Computed values

* MgHfZr in I4mm: a learned potential, harmonic, at constant volume, without any electrons' part, on a structure that the potential relaxed and DFT didn't constant-volume heat capacity C_V at 298 K (MLIP, harmonic approximation) 71.4 J/(mol K)
* copper (Cu): PET-OMAD-S (machine-learned potential) direction-averaged CLTE at room temperature 15.72 10⁻⁶/K, macroscopic Grüneisen parameter at room temperature 2.081, isobaric heat capacity at room temperature 24.19 J/(mol K), standard entropy at 298.15 K 31.84 J/(mol K) [lab value: linear thermal expansion coefficient = 16.6 10⁻⁶/K (fcc, 298 K), Grüneisen parameter = 2.02 (298 K, from compiled expansion), heat capacity = 24.5 J/(mol K) (fcc, 293 K), standard entropy = 33.15 J/(mol K) (298.15 K)]